First-principles data

| Crystal | Symmetry | experiment | Theory | Result |
|---|---|---|---|---|
| rhombohedral trinickel disulphide | - | Sommerfeld coefficient 8.1 mJ/(mol K²) (at low temperatures, by heat-pulse calorimetry) | r2SCAN with the coupling to phonons | Sommerfeld coefficient γ in r2SCAN, with any correction for spin-orbit coupling 5.57 mJ/(mol K²) |
| Co2FeAl | Fm-3m | - | DFT-r2SCAN | isochoric heat capacity (50 K) 8.0 J/(mol K); isochoric heat capacity (100 K) 38.8 J/(mol K); isochoric heat capacity (200 K) 75.2 J/(mol K); isochoric heat capacity (298 K) 87.2 J/(mol K); isochoric heat capacity (600 K) 96.4 J/(mol K); isochoric heat capacity (1000 K) 98.4 J/(mol K) |
| tetragonal ScFeBC | P4/nmm, tetragonal | - | DFT-r2SCAN | energy above hull 77 meV/atom; cohesive energy 6.08 eV/atom; states at Fermi level 0.30 per eV per atom; unenhanced Sommerfeld coefficient 2.88 mJ/(mol K²); density 4.71 g/cm³ |
| monoclinic Ta4N | C2/m, monoclinic | - | PET-MAD, harmonic, at constant volume, on a structure that the potential relaxed and DFT didn't | harmonic heat capacity at 298 K by a learned potential 110.5 J/(mol K) |